Simulation summary

When SrCa4P8 (space group C2/m) is calculated with DFT-r2SCAN, the Bader partial charge averaged over Sr sites is 1.43 e, the Bader partial charge averaged over Ca sites is 1.46 e and the Bader partial charge averaged over P sites is -0.91 e.

When Ba$_{4}$MoO$_{12}$RuYZn (space group Pmmn) is calculated with r²SCAN+U+rVV10, the calculated min. direct gap is 1.45 eV.

We ran DFT-r2SCAN on the (010) Pb$_{3}$Se$_{2}$SnTe$_{2}$ surface (space group Cm) (film thickness 6.6 Å) and found that its E$_{vac}$ − E$_{CBM}$ is 3.90 eV.

We ran DFT-r2SCAN on Au$_{6}$CuMg$_{3}$ (space group P2$_{1}$/m) and found that its g(E$_{F}$) is 0.26 per eV per atom.

When Zr3TeI7 (space group P3m1) is calculated with DFT-HSE06, the largest sphere-integrated Zr moment magnitude is 0.60 μB.

When NaLiTb2Se4 (space group Imma) is calculated with DFT-r2SCAN, the d$_{NN}$(Tb–Se) is 2.86 Å, the d$_{NN}$(Li–Se) is 2.93 Å and the d$_{NN}$(Na–Se) is 2.95 Å.

We ran DFT-r2SCAN on Mg$_{8}$Pd$_{4}$Sr (space group I4/mmm) and found that its Bader partial charge averaged over Sr sites is 1.26 e, its Bader partial charge averaged over Mg sites is 1.26 e and its Bader partial charge averaged over Pd sites is -2.84 e.

When substitutional Tm on the Ag site in chalcopyrite silver selenogallate (in the growth limit that most favours this defect) is calculated with r²SCAN with HSE06 band edges (remark: further charges may be stable), the defect formation energy at mid-gap is 1.49 eV.

When Ge$_{3}$Li$_{4}$Sr (space group P4/mmm) is calculated with DFT-r2SCAN, the DOS within ~0.2 eV of E$_{F}$ is 0.438 states/eV per atom, the shear modulus (VRH average) is 19.67 GPa, the isotropic Young's modulus in the Voigt–Reuss–Hill (VRH) scheme is 48.75 GPa, the elastic stiffness coefficient c$_{11}$ is 56.31 GPa, the elastic stiffness coefficient c$_{12}$ is 21.80 GPa and the elastic stiffness coefficient c$_{13}$ is 20.14 GPa.

We ran HSE06 + SOC on electron transport in As$_{2}$BaGe$_{2}$ (space group P4$_{2}$mc) and found that its largest ratio of power factor to scattering time at room temperature with a thermopower of at least 100 μV/K in magnitude is 10 ×10¹⁰ W/(m K² s).

When In$_{2}$O$_{7}$Ti$_{2}$ (space group C2/m) is calculated with DFT-r2SCAN, the high-frequency dielectric constant ε$_{∞}$ is 4.18, the phonon contribution to the static permittivity is 9.08, the RI is 2.04, the birefringence Δn is 0.093, the R (below E$_{g}$) is 0.118 and the optical polarizability is 18.5 Å³ per formula unit.

When Ba$_{2}$O$_{6}$PuTl (space group C2/m) is calculated with r²SCAN+U, the E above hull is 60 meV per atom and the crystallographic density D$_{x}$ is 7.53 g/cm^3.

We ran r²SCAN + SOC on Bi2S2BrCl (space group Pmm2) and found that its r²SCAN bandgap including SOC is 1.09 eV.

When LaZnAl2 (space group Pnma) is calculated with DFT-r2SCAN, the principal component of the electric field gradient at the lanthanum site is 2.72 ×10²¹ V/m², the electric field gradient asymmetry η at the lanthanum nucleus is 0.08, the abs(C$_{Q}$) for La is 13.5 MHz, the frequency of the uppermost La NQR line is 2.90 MHz, the principal component of the electric field gradient at the zinc site is -2.18 ×10²¹ V/m² and the electric field gradient asymmetry η at the zinc nucleus is 0.85.

When B$_{2}$Ba$_{2}$CdO$_{6}$ (space group C2/m) is calculated with DFT-HSE06, the calculated min. direct gap is 5.04 eV and the calculated SOC-corrected band gap is 5.04 eV.

We ran DFT-r2SCAN on AlIr$_{5}$Sc$_{6}$ (space group Immm) and found that its 3d orbital population per Sc atom (occupied states) is 1.9, its occupied Sc 3d band center relative to the Fermi level is -2.87 eV, its 5d orbital population per Ir atom (occupied states) is 8.1, its occupied Ir 5d band center relative to the Fermi level is -3.14 eV, its 3p orbital population per Al atom (occupied states) is 2.5 and its occupied Al 3p band center relative to the Fermi level is -2.88 eV.

We ran r²SCAN+rVV10 on Pnma NiGe(001) on Fm-3m Al(100) and found that its W$_{sep}$ is 2.21 J/m², its smallest cross-interface atomic separation is 2.42 Å and its CPD is 0.20 eV.

We ran DFT-r2SCAN on the (110) tetragonal magnesium dihydride surface and found that its γ$_{surf}$ is 0.57 J/m².

We ran DFT-r2SCAN on CaCdCu$_{20}$Mg$_{3}$Zn$_{15}$ (space group R3m) and found that its enthalpy of formation is -0.04 eV atom⁻¹.

We ran DFT-r2SCAN on Ca3Ir2Zn3 (space group Pnma) and found that its volume per atom is 21.2 Å³ per atom.

When pyrite-type SiP2 (space group Pa-3) is calculated with BEEF-vdW, the enthalpy of formation is -0.10 eV atom⁻¹.

When Mg2PN3 (space group Cmc21) is calculated with DFT-r2SCAN, the rigidity modulus is 94 GPa and the Young's modulus is 237 GPa.

We ran r²SCAN+rVV10 on C$_{13}$H$_{18}$N$_{2}$O$_{5}$ (space group P$\bar{1}$) and found that its 2p orbital population per C atom (occupied states) is 2.7, its C 2p-band center vs. VBM (occupied states) is -4.62 eV, its 1s orbital population per H atom (occupied states) is 0.7, its H 1s-band center vs. VBM (occupied states) is -5.14 eV, its 2p orbital population per O atom (occupied states) is 4.7 and its O 2p-band center vs. VBM (occupied states) is -3.46 eV.

We ran DFT-r2SCAN on the (111) antiperovskite tetrairon mononitride surface (terminated by half a layer of N over 4 Fe) and found that its γ$_{surf}$ is 2.11 J/m².

When O$_{6}$PScZn$_{2}$ (space group C2/c) is calculated with DFT-r2SCAN, the electron m* at 12° relative to [101] is 0.45 mₑ, the electron m* at 22° relative to [10$\bar{1}$] is 0.46 mₑ and the electron effective mass along b is 0.51 mₑ.

When Be$_{17}$Ca$_{12}$O$_{29}$ (space group F$\bar{4}$3m) is calculated with DFT-r2SCAN, the pressure coefficient of the band gap dE_g/dP is -1.0 meV/GPa, the calculated derivative of the band gap with respect to ln V is 0.12 eV, the calculated volume deformation potential of the minimum direct band gap is 0.12 eV and the bulk modulus (K) is 113 GPa.

When a disordered solid solution of W$_{1-x}$Fe$_{x}$ (x = 0.75) (space group Im$\bar{3}$m) is calculated with DFT-r2SCAN, the average first-neighbour W–W interatomic distance is 2.62 Å, the average first-neighbour W–Fe interatomic distance is 2.56 Å and the average first-neighbour Fe–Fe interatomic distance is 2.53 Å.

When AgCuZr (space group P$\bar{6}$m2) is calculated with DFT-HSE06, the DOS within ~0.4 eV of E$_{F}$ is 0.553 states/eV per atom.

Experiment gives Ca2Ge (P63mc) a volume of 31.39 Å³/atom (diffraction). We ran DFT-r2SCAN on orthorhombic dicalcium germanide and found that its volume per atom is 27.8 Å³ per atom.

We ran DFT-r2SCAN on Cu$_{3}$PtY$_{4}$ (space group Pmm2) and found that its ε″ (interband, 0.5 eV) is 65, its ε″ (interband, 0.75 eV) is 57, its ε″ (interband, 1 eV) is 38, its ε″ (interband, 1.25 eV) is 29, its ε″ (interband, 1.5 eV) is 23 and its ε″ (interband, 2 eV) is 10.

We ran DFT-r2SCAN on the (110) Al$_{4}$O$_{7}$Sn surface (space group Pmn2$_{1}$) (terminated by O over Sn) and found that its γ$_{surf}$ is 1.30 J/m².

When Fe7GaN2 (space group Fm-3m) is calculated with DFT-r2SCAN, the wavelength of the reflectance dip is 610 nm and the reflectivity at the dip is 45 %.